DFT results

The N_{C} defect in γ-MoC (1 in 18) was studied in r2SCAN meta-GGA, where its electronic density of states near the Fermi level (within about 0.4 eV) equals 0.187 states/eV per atom.

Within r2SCAN meta-GGA, Zn3Pr2Ge6 (Cmcm) is found to have an atomic volume of 19.9 Å3/atom. As measured, it has a volume of 19.79 Å³/atom (293 K, diffraction).

Within r2SCAN meta-GGA, PtAlSi (F-43m) is found to have a Drude plasma energy ħΩ_p of 7.32 eV, a √⟨v_F²⟩ of 10.5 ×10⁵ m/s and a bulk resistivity × electron mean free path of 10.1 ×10⁻¹⁶ Ω m².

Within r2SCAN meta-GGA, the (100) surface of SrPtO3 (Pnma) is found to have a workfunction of 5.76 eV.

SnZnPb2Se4 (P2/m) was studied in rev-vdW-DF2 (remark: doubtful: it includes the strain energy of another functional's geometry), where its formation enthalpy equals -0.46 eV atom⁻¹.

Sb2Se2S (R-3m) was studied in r2SCAN+rVV10, where its elastic constant C11 equals 97.9 GPa, its elastic constant C12 equals 26.0 GPa, its elastic constant C13 equals 19.2 GPa, its elastic constant C33 equals 38.0 GPa, its elastic constant C44 equals 17.7 GPa and its elastic constant C14 equals -8.9 GPa.

a Ta2Se(001) (P4/nmm)/In2Ge2O7(010) (C2/m) stack was studied in r2SCAN+rVV10 (remark: this method failed a lab check: work of separation), where its W_sep equals 0.56 J m-2.

Within r2SCAN+rVV10, Tl4SIF (P21/m) is found to have a thallium 6s occupation number per atom of 1.8, a VBM-referenced center of mass of the occupied Tl 6s partial DOS of -4.56 eV, a thallium 6p occupation number per atom of 0.8, a VBM-referenced center of mass of the occupied Tl 6p partial DOS of -3.27 eV, a sulfur 3p occupation number per atom of 4.6 and a VBM-referenced center of mass of the occupied S 3p partial DOS of -1.74 eV.

Sc3GaO (P63/mmc) was studied in r2SCAN meta-GGA, where its resistivity × MFP, worst axis equals 22.6 ×10⁻¹⁶ Ω m² and its spin polarization of the current equals 15 %.

Within r2SCAN meta-GGA, ZrCuNS (R-3m) is found to have a calculated lowest direct bandgap of 1.39 eV.

Within r2SCAN+U, VCr2O5 (I41/amd) (at 600 K) is found to have a size of cubic forces relative to harmonic forces in per cent for classical thermal motion of 20, a Γ_4ph as a percentage of Γ_total for heat-carrying phonons of 12 and a 100 × κC/(κP + κC) of 12.

Within r2SCAN meta-GGA, InPtMg5 (P4/mmm) is found to have an interband contribution to ε2 at 3 eV of 9.2 and an interband contribution to ε2 at 5 eV of 2.4.